Computed values

Q: What does r2SCAN meta-GGA give for Heusler ScPt2Sn?
A: The density is 12.98 g/cm³, the energy above competing phases is 97 meV/atom, the cohesive energy is 5.59 eV/atom and the states at Fermi level is 0.47 per eV per atom.

Q: What does r2SCAN + SOC give for holes in B31 RhSi (remark: The undoped crystal's own electrons and holes change the coefficient by 10 μV/K or more up to 10²¹ per cm³ at 300 K, up to 10²¹ at 600 K and up to 10²¹ at 900 K, and the second set's often at heavier doping and lower temperature too. Those values, of which some even have their sign reversed, hang on the overlap, and on giving electrons and holes the same relaxation time. HSE06 gives these bands no gap)?
A: The Seebeck coefficient at 300 K (doping 1e+18 per cm³) is -16 μV/K, the Seebeck coefficient at 300 K (doping 1e+19 per cm³) is -16 μV/K, the Seebeck coefficient at 300 K (doping 1e+20 per cm³) is -17 μV/K and the Seebeck coefficient at 300 K (doping 1e+21 per cm³) is -16 μV/K.

Task: estimate the r2SCAN meta-GGA result for the (10-12) facet of hexagonal magnesium tantalum nitride MgTa3N4 [P63/mmc, #194].
Answer: surface energy 2.4 J/m²

Q: What does HSE06 hybrid DFT give for monoclinic sodium manganese neptunium sulfide Na2MnNp2S6 [C2/m, #12]?
A: The computed band gap is 2.1 eV.

Task: estimate the r2SCAN meta-GGA result for trigonal Pd3AuSn2 intermetallic [P-3m1, #164].
Answer: unscreened plasma energy of free electrons 6.24 eV, least unscreened plasma energy over polarisations 5.24 eV, plasmonic quality −ε1/ε2 at 633 nm 0.61, sunlight absorbed by an opaque piece 35 %, daylight through a 10 nm film 34 % and width of hyperbolic range 0.00 eV

Q: What does r2SCAN+rVV10 shifted to the HSE06 gap give for tetragonal magnesium gallium tin arsenide MgGa2SnAs4 [I-42m, #121]?
A: The refractive index at long wavelengths is 3.24, the electronic permittivity is 10.5, the refractive index at 589 nm is 3.84, the birefringence at long wavelengths is 0.017, the birefringence at 589 nm is 0.058 and the onset of direct absorption at 1 per μm is 1.24 eV.

Task: estimate the r2SCAN meta-GGA result for Ca2Sb2O7 [C2/m].
Answer: volume 16 Å³ per atom
Experimentally, Ca2Sb2O7 (Fd-3m) has a volume of 12.27 Å³/atom (diffraction).

Task: estimate the r2SCAN meta-GGA result for tetragonal Y2SbO2 [I4/mmm, #139].
Answer: nearest neighbours (Y–O) 2.22 Å and nearest neighbours (Y–Sb) 3.50 Å

Task: estimate the r2SCAN meta-GGA result for the (2-1-10) facet of triclinic GeSiB38As38 [P1, #1] (remark: may be polar).
Answer: surface energy 1.7 J/m²

Task: estimate the HSE06 (on a learned potential's structures, which DFT didn't relax again where its forces were small, with any size correction from that potential's own relaxations, and in HSE06's lattice) result for Ba4HfTi3O12 [I4mm].
Answer: migration barrier for interstitial Cu along the easiest path, by HSE06 0.7 eV

Q: What does HSE06+D3 give for monoclinic SiH2Br2 [C2/c, #15]?
A: The lattice constant a is 13.55 Å, the lattice constant b is 4.771 Å, the lattice constant c is 16.42 Å, the density is 2.534 g/cm³, the mean distance to the nearest neighbour is 1.766 Å and the β of the conventional cell is 110.4 °.

Q: What does r2SCAN meta-GGA give for monoclinic platinum tin germanide Pt3Sn2Ge2 [C2/m, #12]?
A: The electrons per atom (filled shells, Pt 5d) is 9.0, the band centre from the Fermi level (filled shells, Pt 5d) is -3.81 eV, the electrons per atom (filled shells, Sn 5s) is 1.5, the band centre from the Fermi level (filled shells, Sn 5s) is -7.31 eV, the electrons per atom (filled shells, Sn 5p) is 2.4 and the band centre from the Fermi level (filled shells, Sn 5p) is -3.49 eV.

Task: estimate the DFT (PBEsol) result for rhombohedral magnesium cadmium mercury telluride MgCd2Hg2Te5 [R3m, #160] (biaxial ε_∥ = +2%, (0001) plane).
Answer: lowest optical phonon at the zone centre (negative if imaginary) 16.90 cm⁻¹

Q: What does r2SCAN meta-GGA give for triclinic barium silver aluminum fluoride BaAg2AlF8 [P-1, #2]?
A: The mean Bader basin volume (Ag) is 16.1 Å³, the mean Bader basin volume (Ba) is 23.3 Å³, the mean Bader basin volume (Al) is 3.0 Å³ and the mean Bader basin volume (F) is 12.8 Å³.

Task: estimate the r2SCAN+U shifted to the HSE06 gap result for CaVP4O12 [C2/c].
Answer: onset of direct absorption at 1 per μm 4.80 eV, computed onset above band gap 0.85 eV, onset of direct absorption at 10 per μm 8.58 eV, direct absorption at 589 nm 0.00 per μm and efficiency of an ideal solar cell 0.5 μm thick by direct absorption 0.0 %

Task: estimate the PET-OMat-S+D3(BJ) (machine-learned potential) result for Sc2S3 [C2/c].
Answer: mean lattice thermal conductivity at 300 K 5.864 W/(m K) and mean lattice thermal conductivity at 300 K with a single isotope of each element 5.886 W/(m K)

Task: estimate the r2SCAN+rVV10 result for monoclinic Rb2ReI4Br2 [C2/m, #12].
Answer: electron density of states mass 5.0 m_e, effective density of conduction states at 300 K 2.8e+20 per cm³, distance to the next conduction band of its spin 0.00 eV, hole mass 2.2 m_e, hole density of states mass 2.7 m_e and effective density of valence states at 300 K 1.1e+20 per cm³

Q: What does r2SCAN+U give for Y2NiF8 [C2/m]?
A: The elastic constant (C46) is 17.3 GPa.

Q: What does DFT (PBEsol) give for NbW8 [I4/mmm] (+1.5% biaxial strain in the (001) plane)?
A: The density of states within about 0.2 eV of the Fermi level is 0.415 states/eV per atom, the energy relative to the unstrained cell is 12.31 meV/atom and the mean in-plane stress, positive in tension is 8.035 GPa.

Q: What does r2SCAN meta-GGA give for rhombohedral SrPdCuAl intermetallic [R3m, #160]?
A: The electrons per atom (filled shells, Pd 4d) is 9.5, the band centre from the Fermi level (filled shells, Pd 4d) is -3.44 eV, the electrons per atom (filled shells, Cu 3d) is 9.8, the band centre from the Fermi level (filled shells, Cu 3d) is -3.10 eV, the electrons per atom (filled shells, Al 3p) is 2.7 and the band centre from the Fermi level (filled shells, Al 3p) is -2.58 eV.

Task: estimate the r2SCAN with HSE06 band edges result for B on Al's site in TiFeRhAl [F-43m] (in the growth that favours it most).
Answer: formation energy with Fermi level at valence band top (charge 0) 3.17 eV

Q: What does r2SCAN meta-GGA give for orthorhombic ordered Ti7Ta0.5Nb0.5 [Amm2, #38]?
A: The sizes of spin moments (with spin-orbit coupling, Ta) is 0.17 μB and the sizes of spin moments (with spin-orbit coupling, Nb) is 0.20 μB.

Q: What does DFT (PBEsol) give for cubic CuPd2Sn intermetallic [Fm-3m, #225] (at the lattice parameters of HfPd2Sn)?
A: The lowest optical phonon at the zone centre (negative if imaginary) is 69.44 cm⁻¹.

Task: estimate the r2SCAN meta-GGA result for orthorhombic Hf3PdPt2Zn2Al [Amm2, #38].
Answer: volume 17 Å³ per atom

Q: What does r2SCAN+rVV10 give for tetragonal Ba2Ge2Bi [P4/mbm, #127]?
A: The formation energy is -0.7 eV per atom.

Q: What does r2SCAN meta-GGA give for rhombohedral silver rhenium fluoride AgReF6 [R-3, #148]?
A: The energy above hull is 0.0 meV/atom, the cohesive energy is 4.05 eV/atom, the density is 5.49 g/cm³ and the formation energy with spin-orbit coupling is -2.082 eV/atom.

Q: What does PET-OMat-S (machine-learned potential) give for CrRuIrGa [R3m] (+2% uniaxial strain along [1-100])?
A: The volume is 14 Å³ per atom.

Task: estimate the r2SCAN+rVV10 result for triclinic C7H7BrN2S [P-1, #2].
Answer: energy above hull 240 meV/atom, cohesive energy 4.74 eV/atom and density 1.85 g/cm³

Q: What does PBEsol+DMFT give for hexagonal close-packed Ti ((10-10) in-plane biaxial strain of +1.5%, no out-of-plane cell relaxation)?
A: The largest lasting moment of a d shell in the paramagnet is 0.148 μB, the largest instantaneous moment of a d shell is 1.680 μB and the mass enhancement of the quasiparticles is 1.217.

Task: estimate the r2SCAN + SOC result for cubic titanium iron ruthenium germanide TiFeRuGe [F-43m, #216].
Answer: valence split off energy 0.011 eV, valence spin splitting 0.00 meV and conduction spin splitting 0.00 meV

Task: estimate the r2SCAN+U result for triclinic V2Si2O7 [P-1, #2] (600 K).
Answer: frequency below which heat is carried (50%) 89 cm-1 and frequency below which heat is carried (90%) 462 cm-1

Q: What does r2SCAN meta-GGA give for monoclinic lanthanum rhodium germanide LaRhGe [P21/c, #14]?
A: The states at the Fermi level per eV per atom of its element (La 5d) is 0.75, the states at the Fermi level per eV per atom of its element (La 4f) is 0.097, the states at the Fermi level per eV per atom of its element (Rh 4d) is 0.56, the states at the Fermi level per eV per atom of its element (Ge 4s) is 0.033 and the states at the Fermi level per eV per atom of its element (Ge 4p) is 0.53.